Computed values

Q: What does DFT (r2SCAN) give for cubic Mo3Ag (Pm-3m)?
A: The density of states within about 0.2 eV of the Fermi energy is 0.542 states/eV per atom and the avg. Fermi velocity vF is 6.965 10⁵ m/s.

Q: What does a model fitted to full electron-phonon transport (PBEsol, on bands fitted to HSE06's, with spin-orbit coupling) give for rhombohedral Pb2TeI2 (R-3m) (carriers: electrons)?
A: The optimized power factor S²σ for electron doping (directional mean, model calibrated on full matrix elements) is 6.1 μW/(cm K²).

Task: estimate the PBEsol+DMFT at 600 K, paramagnetic result for orthorhombic LiMn3O4 (Immm) (double counting: following, kelvin: 600).
Answer: band gap of the paramagnetic state from DMFT 1.2 eV, largest persistent on-site moment along one axis in the paramagnetic DMFT solution 4.8 μ_B and largest single-axis instantaneous local moment from dynamical mean-field theory 4.81 μ_B

Q: What does DFT (r2SCAN) give for ReO2 (I4/m)?
A: The atomic volume is 11 A^3/atom.
Measurements on ReO2 (Pbcn) find a volume of 10.41 Å³/atom (diffraction).

Task: estimate the r2SCAN+rVV10 result for orthorhombic LaMoN3 (Pna2_1).
Answer: density 7.09 g cm⁻³ and cohesive energy 6.09 eV/atom

Task: estimate the RPBE result for rutile-type IrO2 (at 1.5 GPa).
Answer: atomic volume 11 A^3/atom
As measured, IrO2 (P42/mnm) at ambient pressure has a volume of 10.68 Å³/atom (diffraction).

Task: estimate the DFT (PBEsol) result for trigonal ScInGaN3 (P3m1).
Answer: ΔEf -0.7 eV/atom

Q: What does DFT (r2SCAN) give for rhombohedral Li8GaGe (R-3m)?
A: The total magnetic moment per atom is 0.0 Bohr magnetons per atom.

Q: What does PET-OMAD-S+D3(BJ) (machine-learned potential) give for a freestanding sheet of trigonal Ga2SeS (P-3m1) (thickness 1 layer)?
A: The cleavage energy Ecl is 0.5 J/m².

Task: estimate the DFT (PBE) result for orthorhombic NbNiP (Pnma).
Answer: density 7.73 g cm⁻³, E_compound − E_competing phases -38 meV/atom, cohesive energy 5.95 eV/atom and Fermi-level density of states 0.25 per eV per atom

Task: estimate the DFT (LDA) result for the (010) face of orthorhombic Ta2O5 (Cmmm) (slab thickness = 12.9 Å).
Answer: E_vac − E_CBM 5.0 eV
In the lab, Ta2O5 (phase not stated) shows a surface electron affinity of 3.3 eV.

Task: estimate the DFT (PBEsol) result for antifluorite Na2S (Fm-3m) (+3% isotropic strain within the (110) plane).
Answer: GH 17.26 GPa, E_Hill 42.00 GPa, ΔE vs. the undeformed cell 6.674 meV/atom, mean biaxial stress (tension positive) 1.616 GPa and Poisson's ratio νH in the Hill approximation 0.217

Task: estimate the DFT (r2SCAN) result for tetragonal LiPdCuAu (P4/nmm).
Answer: density 11.30 g cm⁻³, cohesive energy 3.54 eV/atom and Fermi-level density of states 0.24 per eV per atom

Q: What does DFT (r2SCAN) give for orthorhombic NaNb2O4 (Pnnm)?
A: The density is 5.10 g cm⁻³, the cohesive energy is 6.17 eV/atom and the Fermi-level density of states is 0.46 per eV per atom.

Task: estimate the hybrid DFT (HSE06) result for rhombohedral AgSbSe2 (R-3m).
Answer: calculated energy gap 0.2 eV
In experiments on AgSbSe2 (Fm-3m), the band gap is 0.58 eV (298 K).

Task: estimate the DFT (PBEsol) result for monoclinic NbMo2CrN4 (P2/m) (+1.5% strain applied along the [100] axis) (remark: doubtful).
Answer: largest local spin magnetic moment μ_spin 0.465 μ_B

Task: estimate the a fit to the RPA's screening (on r2SCAN's bands) result for cubic TlAlO2 (P2_13).
Answer: inverse screening length 1.24 Å⁻¹

Task: estimate the DFT (PBE) result for hexagonal Mn3Fe3BP2 (P-62m).
Answer: atomic volume 11 A^3/atom

Q: What does DFT (PBE) give for monoclinic TaO2 (P2_1/c) (compare: mixture)?
A: The V_atom (PBE) is 11.88 A^3/atom and the formation energy (DFT-PBE) is -2.589 eV/atom.
Experimentally, TaO2 (I41/a) has a volume of 11.31 Å³/atom (diffraction).

Task: estimate the DFT (r2SCAN) result for ZrIn4 (Cmcm).
Answer: density 7.96 g cm⁻³, cohesive energy 3.25 eV/atom and Fermi-level density of states 0.59 per eV per atom

Task: estimate the DFT (r2SCAN) result for orthorhombic MnO2 (Pbcn).
Answer: calculated energy gap 1.3 eV
In the lab, MnO2 (pyrolusite, P42/mnm) shows a band gap of 0.25 eV.

Q: What does r2SCAN+rVV10 give for monoclinic Hf2As4O13F2 (C2)?
A: The density is 4.56 g cm⁻³, the E_compound − E_competing phases is 38 meV/atom and the cohesive energy is 5.24 eV/atom.

Task: estimate the DFT (r2SCAN) result for orthorhombic ZnGa3TiN5 (C222_1) (temperature: 300).
Answer: largest principal value of the r2SCAN BTE lattice thermal conductivity tensor at room temperature 62.94 W/mK, average LTC at room temperature excluding isotope scattering, from r2SCAN Boltzmann transport calculations 61.07 W/mK, four-phonon contribution to the total scattering rate of heat-carrying phonons at room temperature (BTE, r2SCAN) 4 %, Λ at κ_cum/κL = 0.5 (r2SCAN phonon BTE, 300 K) 267.3 nm, BTE-calculated LTC along the a axis at room temperature using r2SCAN 60.11 W/mK and b-axis lattice thermal conductivity at room temperature from the Boltzmann transport equation with r2SCAN 48.23 W/mK

Q: What does DD-r2SCANH give for monoclinic Al2Si2O5F4 (Cm)?
A: The calculated energy gap is 11.6 eV.